Computed values

TiFe4Al8 in I4/mmm | DFT-r2SCAN | E_above_hull 0.0 meV per atom | cohesive energy 4.32 eV/atom | density of states at the Fermi level 0.40 per eV per atom | γ_band 12.1 mJ/(mol K²) | density ρ 4.49 g cm⁻³
orthorhombic LaNi3Pt2 in Cmmm, no. 65 | DFT-r2SCAN | E_above_hull 0.0 meV per atom | cohesive energy 5.48 eV/atom | density of states at the Fermi level 0.64 per eV per atom | γ_band 9.06 mJ/(mol K²) | density ρ 12.31 g cm⁻³ | formation energy E_f calculated with spin–orbit coupling (SOC) -0.598 eV/atom
triclinic CrGa2S4 in P-1, no. 2 | r2SCAN+rVV10 | entropy of lattice vibrations at 50 K 19.6 J/(mol K) | entropy of lattice vibrations at 100 K 60.9 J/(mol K) | entropy of lattice vibrations at 200 K 140.0 J/(mol K) | entropy of lattice vibrations at 298 K 198.8 J/(mol K) | entropy of lattice vibrations at 600 K 314.3 J/(mol K) | entropy of lattice vibrations at 1000 K 401.8 J/(mol K)
HfMoSn2Se8 in C2/m, -0.75% biaxial strain in the (010) plane | PBEsol+DMFT | coefficient of the T-linear term in the electronic heat capacity 37.04 mJ/(mol K²)
Ru2Si in I4/mmm | DFT-r2SCAN | E_above_hull 69 meV per atom | cohesive energy 6.12 eV/atom | density of states at the Fermi level 0.84 per eV per atom | γ_band 5.97 mJ/(mol K²) | density ρ 9.92 g cm⁻³ [experimental value: Ru2Si (orthorhombic, Pnma): density = 9.75 g/cm³]
rhombohedral B6O18SnSr7 in R-3, no. 148 | DFT-r2SCAN | constant-volume heat capacity (Cv, 50 K) 112 J/(mol K) | constant-volume heat capacity (Cv, 100 K) 272 J/(mol K) | constant-volume heat capacity (Cv, 200 K) 448 J/(mol K) | constant-volume heat capacity (Cv, 298 K) 544 J/(mol K) | constant-volume heat capacity (Cv, 600 K) 691 J/(mol K) | constant-volume heat capacity (Cv, 1000 K) 752 J/(mol K)
tetragonal Pd3Pt2 in I4/mmm, no. 139, ε_biax = +1.5% in the (110) plane, all other strains zero | PBEsol+DMFT | coefficient of the T-linear term in the electronic heat capacity 23.680 mJ/(mol K²)
tetragonal InNbTa in I4mm, no. 107 | PBEsol+DMFT | coefficient of the T-linear term in the electronic heat capacity 5.160 mJ/(mol K²)
rock-salt vanadium monocarbide (VC) in Fm-3m, no. 225 | PBEsol+DMFT at 600 K with a fixed double counting | DMFT magnetic-ion character of the band-edge states (lesser of the two edge values, 0 if there is no gap or a broad band defines it) 0.00 % | electronic heat capacity coefficient by DMFT 3.14 mJ/(mol K²) [experimental value: Sommerfeld coefficient = 3.14 mJ/(mol K²) (nearly stoichiometric composition)]
monoclinic S2Te5Y5 in C2/m, no. 12 | r2SCAN+rVV10 | E_above_hull 49 meV per atom | cohesive energy 5.22 eV/atom | density of states at the Fermi level 0.16 per eV per atom | γ_band 4.6 mJ/(mol K²) | density ρ 5.50 g cm⁻³ | formation energy E_f calculated with spin–orbit coupling (SOC) -1.847 eV/atom
α-elemental bismuth (Bi) | DFT-PBEsol | lowest zone-center optical phonon frequency (negative if imaginary) 65.85 cm^-1 | average linear CTE at 300 K 9.678 10⁻⁶/K | overall Grueneisen parameter (T = 300 K) 0.902 | heat capacity C_p at 300 K 25.03 J/(mol K) | S at 298.15 K 55.72 J/(mol K) [experimental value: linear thermal expansion coefficient = 13.45 10⁻⁶/K (rhombohedral), Grüneisen parameter = 1.1, heat capacity = 25.5 J/(mol K) (298.15 K, evaluated compilation), standard entropy = 56.7 J/(mol K) (298 K)]
hexagonal Ag5Sr in P6/mmm, no. 191 | DFT-r2SCAN | entropy of lattice vibrations at 50 K 51.0 J/(mol K) | entropy of lattice vibrations at 100 K 124.8 J/(mol K) | entropy of lattice vibrations at 200 K 218.4 J/(mol K) | entropy of lattice vibrations at 298 K 276.6 J/(mol K) | entropy of lattice vibrations at 600 K 379.8 J/(mol K) | entropy of lattice vibrations at 1000 K 456.0 J/(mol K)
tetragonal NbSiY (100) in I4/mmm, no. 139, 3.9 Å thick | PBEsol+DMFT | coefficient of the T-linear term in the electronic heat capacity 13.935 mJ/(mol K²)
rhombohedral Al4CuInS8 in R3m, no. 160 | DFT-r2SCAN | entropy of lattice vibrations at 50 K 22 J/(mol K) | entropy of lattice vibrations at 100 K 85 J/(mol K) | entropy of lattice vibrations at 200 K 230 J/(mol K) | entropy of lattice vibrations at 298 K 343 J/(mol K) | entropy of lattice vibrations at 600 K 570 J/(mol K) | entropy of lattice vibrations at 1000 K 745 J/(mol K)
oP10-chromium tetraboride (CrB4) | DFT-r2SCAN | E_above_hull 0.0 meV per atom | cohesive energy 5.92 eV/atom | density of states at the Fermi level 0.07 per eV per atom | γ_band 0.85 mJ/(mol K²) | density ρ 4.34 g cm⁻³ [experimental value: density = 4.25 g/cm³ (theoretical density)]
monoclinic Au6Ba2SbSn in C2/m, no. 12 | DFT-r2SCAN | E_above_hull 115 meV per atom | cohesive energy 3.56 eV/atom | density of states at the Fermi level 0.36 per eV per atom | γ_band 8.6 mJ/(mol K²) | density ρ 10.53 g cm⁻³ | formation energy E_f calculated with spin–orbit coupling (SOC) -0.514 eV/atom
theta-tantalum mononitride (TaN) in P-6m2, no. 187 | DFT-r2SCAN | entropy of lattice vibrations at 50 K 1.0 J/(mol K) | entropy of lattice vibrations at 100 K 6.6 J/(mol K) | entropy of lattice vibrations at 200 K 21.0 J/(mol K) | entropy of lattice vibrations at 298 K 34.2 J/(mol K) | entropy of lattice vibrations at 600 K 63.6 J/(mol K) | entropy of lattice vibrations at 1000 K 87.8 J/(mol K) [experimental value: TaN (phase not stated): standard entropy = 41.8 J/(mol K) (single crystal, 298 K)]
B19 AuTi in Pmma, no. 51, under biaxial strain of +1% in the (001) plane | PBEsol+DMFT | coefficient of the T-linear term in the electronic heat capacity 16.208 mJ/(mol K²)
monoclinic Mn2S6V in C2/m, no. 12 | r2SCAN+rVV10 | entropy of lattice vibrations at 50 K 14.4 J/(mol K) | entropy of lattice vibrations at 100 K 56.7 J/(mol K) | entropy of lattice vibrations at 200 K 151.2 J/(mol K) | entropy of lattice vibrations at 298 K 225.0 J/(mol K) | entropy of lattice vibrations at 600 K 371.7 J/(mol K) | entropy of lattice vibrations at 1000 K 484.2 J/(mol K)
MnPd6Ga5 in Cmmm | DFT-r2SCAN | E_above_hull 65 meV per atom | cohesive energy 4.07 eV/atom | density of states at the Fermi level 0.34 per eV per atom | γ_band 9.7 mJ/(mol K²) | density ρ 9.90 g cm⁻³
Zn-substituted Ni3In (9 of 18 Ni sites) | DFT-r2SCAN (remark: it fails the test of stability) | relative volume of formation -10.68 % | energy of formation ΔE_f -0.1140 eV/atom | energy above the convex hull of competing phases 0.1060 eV/atom
monoclinic Cu2La2Zn3 in C2/m, no. 12 | DFT-r2SCAN | E_above_hull 36 meV per atom | cohesive energy 3.15 eV/atom | density of states at the Fermi level 0.63 per eV per atom | γ_band 10.36 mJ/(mol K²) | density ρ 7.21 g cm⁻³
rhombohedral AgCl6Na2Sn in R3, no. 146 | r2SCAN+rVV10 | E_above_hull 67 meV per atom | cohesive energy 3.11 eV/atom | density of states at the Fermi level 0.29 per eV per atom | γ_band 6.8 mJ/(mol K²) | density ρ 3.24 g cm⁻³ | formation energy E_f calculated with spin–orbit coupling (SOC) -1.426 eV/atom
tetragonal FeRh2Zn in P4/mmm, no. 123 | DFT-r2SCAN | E_above_hull 0.0 meV per atom | cohesive energy 4.65 eV/atom | density of states at the Fermi level 0.22 per eV per atom | γ_band 2.08 mJ/(mol K²) | density ρ 10.2 g cm⁻³